| formula | symmetry | case | theory | remark | result | measured |
|---|---|---|---|---|---|---|
| indium bismuth telluride In$_{2}$BiTe | R-3m, #166 | - | PBEsol+SOC | - | highest phonon energy 14 meV | - |
| ordered GeSe$_{0.5}$S$_{0.5}$ | P2$_{1}$/m, #11 | - | GW (G0W0 from r2SCAN) | - | calculated least direct gap 1.72 eV; quasiparticle weight at valence top 0.77; quasiparticle weight at conduction bottom 0.78; calculated band gap with spin-orbit coupling 1.71 eV; calculated least direct gap with spin-orbit coupling 1.71 eV | GeSe0.5S0.5 (alloy, Pnma): smallest direct gap 1.38 eV (polarised absorption and photoreflectance), band gap 1.28 eV (optical absorption) |
| BaSrMgAg | F-43m | - | DFT-r2SCAN | - | nearest neighbours (Ba–Ag) 3.59 Å; nearest neighbours (Ba–Mg) 3.59 Å; nearest neighbours (Sr–Mg) 3.59 Å | - |
| Sc-Nb-In compound Sc$_{6}$NbIn$_{5}$ | Cmmm, #65 | - | DFT-r2SCAN | - | unscreened plasma energy of free electrons 2.34 eV; least unscreened plasma energy over polarisations 2.14 eV; lowest plasmon 13.23 eV; sunlight absorbed by an opaque piece 46 %; daylight through a 10 nm film 23 %; width of hyperbolic range 0.00 eV | - |
| Sr-Au-Zn compound SrAu$_{4}$Zn$_{6}$ | P-6m2, #187 | - | DFT-r2SCAN | - | volume 18.2 Å³/atom | - |
| O6 Sb1 Sr2 Y1 | R-3, #148 | - | DFT-r2SCAN | - | field gradient Vzz (Sb) 0.36 ×10²¹ V/m²; field gradient's asymmetry (Sb) 0.00; quadrupole coupling size (Sb) 4.67 MHz; highest NQR line (Sb) 1.40 MHz; field gradient Vzz (O) 6.58 ×10²¹ V/m²; field gradient's asymmetry (O) 0.26 | - |
| Br2 Cl5 K3 Mn2 | I4/mmm, #139 | - | r2SCAN+U+rVV10 | - | electron density of states mass 5.4 m_e; effective density of conduction states at 300 K 3.1e+20 per cm³; distance to the next conduction band of its spin 0.00 eV; hole mass 3.9 m_e; hole density of states mass 5.2 m_e; effective density of valence states at 300 K 3e+20 per cm³ | - |
| LaMgCu2 | R-3m | - | DFT-r2SCAN | - | interband ε2 (0.5 eV) 34; interband ε2 (0.75 eV) 35; interband ε2 (1 eV) 25; interband ε2 (1.25 eV) 24; interband ε2 (1.5 eV) 20; interband ε2 (2 eV) 15 | - |
| scandium vanadium oxide Sc$_{2}$V$_{2}$O$_{7}$ | P-1, #2 | - | r2SCAN+U and HSE06 | - | static permittivity 21.0 | - |
| Co2 O3 S2 Sc2 | Imm2, #44 | - | DFT-r2SCAN | - | shear modulus 51 GPa; Young's modulus 135 GPa | - |
| L21 Ni$_{2}$TiGa | - | - | DFT-r2SCAN | - | resistivity rise at 300 K 0.35 % per K; resistivity at 77 K 13 μΩ cm; resistivity of 8nm wire along best of three axes at 300 K 74 μΩ cm; current weighted mean free path at 300 K 1.7 nm; Drude lifetime at 300 K 4.7 fs; electronic thermal conductivity by Wiedemann Franz at 300 K 11 W/(m K) | - |
| Ca2NF | Fd-3m | - | DFT-r2SCAN | without LO-TO splitting | top optical phonon 540 cm-1 | - |
| Ce1 N2 Pa1 Se1 | I4mm, #107 | - | DFT-r2SCAN | - | mean Bader charge (Ce) 1.87 e; mean Bader charge (Pa) 2.45 e; mean Bader charge (N) -1.53 e; mean Bader charge (Se) -1.25 e | - |
| C10H2Cl2O2S2 | P21/c | at 6 GPa | rVV10 | without LO-TO splitting | top optical phonon 3231 cm-1 | - |
| double perovskite strontium copper tellurate | - | - | DFT-HSE06 | with a line 82% as strong at 375 cm⁻¹ | strongest infrared line in HSE06 669 cm⁻¹ | - |
| C$_{16}$H$_{4}$Br$_{4}$N$_{4}$ | P-1, #2 | (100) biaxial strain, ε = +1.2% | r2SCAN+D4 | doubtful | hole mass (harmonic mean over directions) 1.208 m_e | - |
| MgPtSi | Pnma | - | DFT-r2SCAN | - | permittivity at 633 nm (ε1) -9.0; permittivity at 633 nm (ε2) 16 | - |
| indium gallium nitride In$_{3}$GaN$_{4}$ | Cm, #8 | - | DFT-r2SCAN | - | electronic permittivity 8.22; ionic permittivity 5.24; refractive index 2.87; birefringence 0.048; reflectance below the gap 0.233; electronic polarisability 19.5 Å³ per formula unit | - |
| barium platinum germanide BaPt$_{3}$Ge$_{3}$ | Pm-3n, #223 | - | DFT-r2SCAN | - | calculated band gap with spin-orbit coupling 0.00 eV | - |
| rubidium protactinium oxide Rb$_{12}$PaO$_{7}$ | R-3, #148 | - | r2SCAN+rVV10 | - | calculated band gap with spin-orbit coupling 0.00 eV | - |
| mercury beryllium sulfide Hg$_{3}$BeS$_{4}$ | I-42m, #121 | - | DFT-r2SCAN | - | volume 22.4 Å³/atom | - |
| tribarium silicate | I4/mcm, #140 | ruthenium incorporated on the silicon sublattice (Ru$_\text{Si}$), substitution level 1/4 | GW (G0W0 from r2SCAN) | - | calculated widest gap near the Fermi level 1.993 eV; calculated gap between filled and empty levels 1.993 eV | - |
| dicobalt carbide | Pnnm, #58 | - | DFT-PBEsol | - | lattice constant a 4.300 Å; lattice constant b 4.315 Å; lattice constant c 2.840 Å; density 8.186 g/cm³; mean distance to the nearest neighbour 1.877 Å; mean distance from Co to its 3 nearest neighbours 1.877 Å | a = 4.447, b = 4.371, c = 2.897 Å (X-ray powder diffraction, on the paper's own axes), density 7.76 g/cm³ |
| YbAuBi | P63mc | - | r2SCAN+SOC | The undoped crystal's own electrons and holes change the coefficient by 10 μV/K or more up to 10²¹ per cm³ at 300 K, up to 10²¹ at 600 K and up to 10²¹ at 900 K, and the second set's often at heavier doping and lower temperature too. Those values, of which some even have their sign reversed, hang on the overlap, and on giving electrons and holes the same relaxation time. r2SCAN can close a real gap | undoped Seebeck coefficient (a, 300 K) -91 μV/K; undoped Seebeck coefficient (a, 600 K) -106 μV/K; undoped Seebeck coefficient (a, 900 K) -93 μV/K; undoped Seebeck coefficient (c, 300 K) -72 μV/K; undoped Seebeck coefficient (c, 600 K) -104 μV/K; undoped Seebeck coefficient (c, 900 K) -108 μV/K | - |